* monoclinic IrSb2 (space group P21/c, No. 14), Sn_Sb defect, Wyck. 4e, frac. coords 0.35 0.13 0.62, defect's lowest-energy growth limit: r²SCAN with HSE06 band edges charge-state 0 formation energy (EF at the VB maximum) 0.50 eV, charge-state -1 formation energy (EF at the VB maximum) 0.51 eV
* orthorhombic CaScNi2Ga (space group Imm2, No. 44): r2SCAN imaginary part of the dielectric constant due to interband transitions at 3 eV 11, imaginary part of the dielectric constant due to interband transitions at 5 eV 5.3
* orthorhombic LiNdGeO4 (space group Pbcn, No. 60): r2SCAN mean Bader charge on lithium atoms 0.89 e, mean Bader charge on neodymium atoms 2.25 e, mean Bader charge on germanium atoms 2.44 e, mean Bader charge on oxygen atoms -1.40 e
* tetragonal AgSn2Se4 (space group I-4, No. 82): r²SCAN+rVV10 Fermi-level DOS including spin-orbit effects 0.34 per eV per atom
* triclinic Ca5Co3Si4O16 (space group P-1, No. 2): r²SCAN+U shifted to the HSE06 gap refractive index n (λ → ∞) 1.71, ion-clamped dielectric constant 2.92, n(589 nm) 1.73, long-wavelength birefringence 0.021, birefringence Δn at 589 nm 0.023, constringence 54
* K2AgCl2F2 (space group Cmce): HSE06 calculated min. direct gap 1.96 eV
* tetragonal Ba2S3 (space group I41md, No. 109): r2SCAN bulk elastic modulus 37 GPa
* cubic CaTe2 (space group Pa-3, No. 205), N_Te defect: HSE06 (+/0) thermodynamic transition level above the valence band edge 0.45 eV, (+/0) thermodynamic transition level below the conduction band edge 2.14 eV, (0/−) thermodynamic transition level above the valence band edge 0.86 eV, (0/−) thermodynamic transition level below the conduction band edge 1.73 eV
* monoclinic Ti2W2Co2CuAg (space group Pm, No. 6), (2,2) superlattice: r2SCAN ΔEf 0.18 eV atom⁻¹
* monoclinic SrV3O8 (space group C2/m, No. 12): r²SCAN+U ΔEf -2.63 eV atom⁻¹
* monoclinic AgIn(SO4)2 (space group C2/m, No. 12), electrons as charge carriers: HSE06 with spin–orbit coupling largest ratio of power factor to scattering time at room temperature 3.0 ×10¹⁰ W/(m K² s), largest ratio of power factor to scattering time at 600 K 8.2 ×10¹⁰ W/(m K² s), largest ratio of power factor to scattering time at 900 K 15 ×10¹⁰ W/(m K² s)
* orthorhombic Rb2CuClF3 (space group Aea2, No. 41): r2SCAN average volume per atom 20.7 Å³ per atom
* TiRu(100) [Pm-3m]/CdTe(100) [F-43m] interface: r²SCAN+rVV10 with HSE06 band edges (remark: this method failed a lab check: a barrier's change between two metals on one substrate) φBn 0.48 eV, φBp 0.81 eV
* tetragonal gadolinium sulfofluoride (space group P4/nmm, No. 129): r2SCAN electron occupation of the 2p subshell per fluorine atom 5.6, occupied F 2p band center relative to the valence band maximum -5.66 eV
* cubic Mn2CoAl (space group F-43m, No. 216): TASK magnetic moment per atom 2.06 μB/atom; vs experimental value: saturation moment per atom = 0.5 μB (polycrystal, 5 K, SQUID magnetometry)
* amorphous Ge44As6Te50: r²SCAN+rVV10 (remark: a learned potential made the glass; this method failed its lab check; its conductivities tend to be low) vibrational thermal conductivity at 600 K in the Allen–Feldman model 0.167 W m⁻¹ K⁻¹
* Ca3Al2Ge3 (space group Cmcm): r2SCAN average volume per atom 22.8 Å³ per atom
* tetragonal Sr2TeF2 (space group I4/mmm, No. 139): r²SCAN shifted to the HSE06 gap refractive index n (λ → ∞) 2.06, ion-clamped dielectric constant 4.26, n(589 nm) 2.16, long-wavelength birefringence 0.130, birefringence Δn at 589 nm 0.176, constringence 15
* monoclinic tin hexaselenohypodiphosphate (space group P21/c, No. 14), Cl_Se defect, Wyck. 4e, frac. coords 0.1 0.19 0.94, defect's lowest-energy growth limit: r²SCAN+rVV10 with HSE06 band edges (remark: further charges may be stable) formation energy with the Fermi level at midgap 0.71 eV
* Tl2Te (space group C2/m), on the lattice of In2Te: PBEsol average nearest-neighbor distance 3.105 Å, mean distance d_avg of the 6 nearest atoms from the Tl site 3.211 Å
* trigonal magnesium fluorosulfate (space group P-3, No. 147), free holes: HSE06 with spin–orbit coupling (remark: The holes are so heavy that they may hop rather than move in bands, which the calculation assumes) thermopower S with 1e+18 carriers/cm³ at room temperature 887 uV/K, thermopower S with 1e+19 carriers/cm³ at room temperature 688 uV/K, thermopower S with 1e+20 carriers/cm³ at room temperature 490 uV/K, thermopower S with 1e+21 carriers/cm³ at room temperature 291 uV/K
* BaBAsS4 (space group Pnma), (101) surface, ending in S over 2 S, from the bulk band edges: r²SCAN+rVV10 E_vac − E_VBM 6.08 eV
* PbSb2O6-type strontium metaantimonate: HSE06 ΔEf -1.93 eV atom⁻¹
* rhombohedral InSiTe (space group R-3m, No. 166), Vac_In defect: r²SCAN+rVV10 with HSE06 band edges number of unpaired electrons (q = 0) 1, number of unpaired electrons (q = -1) 0.00